Calculated properties

DFT-r2SCAN run on Mo2CoB2 (Immm) finished: dν/dP of the highest-wavenumber mode = 3.0 cm-1/GPa, −∂ln ν/∂ln V for the topmost phonon mode = 1.54, lowest mode Grüneisen constant from 50 cm-1 upwards = 1.5, bulk modulus = 326 GPa
DFT-r2SCAN run on L12 Ag3In finished: dν/dP of the highest-wavenumber mode = 4.6 cm-1/GPa, −∂ln ν/∂ln V for the topmost phonon mode = 2.80, lowest mode Grüneisen constant from 50 cm-1 upwards = 2.8, bulk modulus = 91 GPa
r2SCAN+rVV10 run on 2H-MoTe2 (P6_3/mmc, no. 194) finished: dν/dP of the highest-wavenumber mode = 2.2 cm-1/GPa, −∂ln ν/∂ln V for the topmost phonon mode = 0.25, lowest mode Grüneisen constant from 50 cm-1 upwards = 0.16, bulk modulus = 34 GPa [lab value: bulk modulus 39.41 GPa (powder, synchrotron X-ray diffraction in a diamond anvil cell)]
DFT-r2SCAN run on Zn2SiO4 phase III finished: dν/dP of the highest-wavenumber mode = 5.4 cm-1/GPa, −∂ln ν/∂ln V for the topmost phonon mode = 0.45, lowest mode Grüneisen constant from 50 cm-1 upwards = -1.6, bulk modulus = 87 GPa
DFT-r2SCAN run on intermetallic ScPtZn (Cmcm, no. 63) finished: dν/dP of the highest-wavenumber mode = 3.3 cm-1/GPa, −∂ln ν/∂ln V for the topmost phonon mode = 1.77, lowest mode Grüneisen constant from 50 cm-1 upwards = 0.0, bulk modulus = 131 GPa
DFT-r2SCAN run on palladium indium phosphide Pd5InP (P4/mmm, no. 123) finished: dν/dP of the highest-wavenumber mode = 4.0 cm-1/GPa, −∂ln ν/∂ln V for the topmost phonon mode = 2.10, lowest mode Grüneisen constant from 50 cm-1 upwards = 2.1, bulk modulus = 171 GPa
DFT-r2SCAN run on Cu7Si (Fm-3m) finished: dν/dP of the highest-wavenumber mode = 4.3 cm-1/GPa, −∂ln ν/∂ln V for the topmost phonon mode = 2.51, lowest mode Grüneisen constant from 50 cm-1 upwards = 1.5, bulk modulus = 167 GPa
DFT-r2SCAN run on intermetallic MnCo2Al3 (P4/mmm, no. 123) finished: dν/dP of the highest-wavenumber mode = 3.4 cm-1/GPa, −∂ln ν/∂ln V for the topmost phonon mode = 1.05, lowest mode Grüneisen constant from 50 cm-1 upwards = 1.05, bulk modulus = 129 GPa
DFT-r2SCAN run on monoclinic double perovskite Sr2YNbO6 finished: dν/dP of the highest-wavenumber mode = 5.6 cm-1/GPa, −∂ln ν/∂ln V for the topmost phonon mode = 1.06, lowest mode Grüneisen constant from 50 cm-1 upwards = 0.36, bulk modulus = 148 GPa
r2SCAN+rVV10 run on TaOI2 (C2/m, no. 12) finished: dν/dP of the highest-wavenumber mode = 18.9 cm-1/GPa, −∂ln ν/∂ln V for the topmost phonon mode = 1.23, lowest mode Grüneisen constant from 50 cm-1 upwards = -0.6, bulk modulus = 26 GPa
DFT-r2SCAN run on intermetallic LaV2Al20 (Fd-3m, no. 227) finished: dν/dP of the highest-wavenumber mode = 6.8 cm-1/GPa, −∂ln ν/∂ln V for the topmost phonon mode = 1.55, lowest mode Grüneisen constant from 50 cm-1 upwards = 0.3, bulk modulus = 98 GPa
DFT-r2SCAN run on ThCr2Si2-type ScCo2Si2 finished: dν/dP of the highest-wavenumber mode = 5.3 cm-1/GPa, −∂ln ν/∂ln V for the topmost phonon mode = 1.85, lowest mode Grüneisen constant from 50 cm-1 upwards = 0.96, bulk modulus = 171 GPa
DFT-r2SCAN run on MgO (Fm-3m) finished: dν/dP of the highest-wavenumber mode = 5.7 cm-1/GPa, −∂ln ν/∂ln V for the topmost phonon mode = 2.36, lowest mode Grüneisen constant from 50 cm-1 upwards = 2.36, bulk modulus = 167 GPa [lab value: bulk modulus 163 GPa (periclase, adiabatic)]
DFT-r2SCAN run on BaFe2Se4 (I4/m) finished: dν/dP of the highest-wavenumber mode = 8.2 cm-1/GPa, −∂ln ν/∂ln V for the topmost phonon mode = 0.72, lowest mode Grüneisen constant from 50 cm-1 upwards = 0.1, bulk modulus = 27 GPa
DFT-r2SCAN run on barium tantalum oxide Ba5Ta4O15 (P-3m1, no. 164) finished: dν/dP of the highest-wavenumber mode = 4.5 cm-1/GPa, −∂ln ν/∂ln V for the topmost phonon mode = 0.66, lowest mode Grüneisen constant from 50 cm-1 upwards = 0.34, bulk modulus = 126 GPa
r2SCAN+rVV10 run on Bi4As2S3 (P-3m1, no. 164) finished: dν/dP of the highest-wavenumber mode = 4.6 cm-1/GPa, −∂ln ν/∂ln V for the topmost phonon mode = 0.75, lowest mode Grüneisen constant from 50 cm-1 upwards = 0.1, bulk modulus = 40 GPa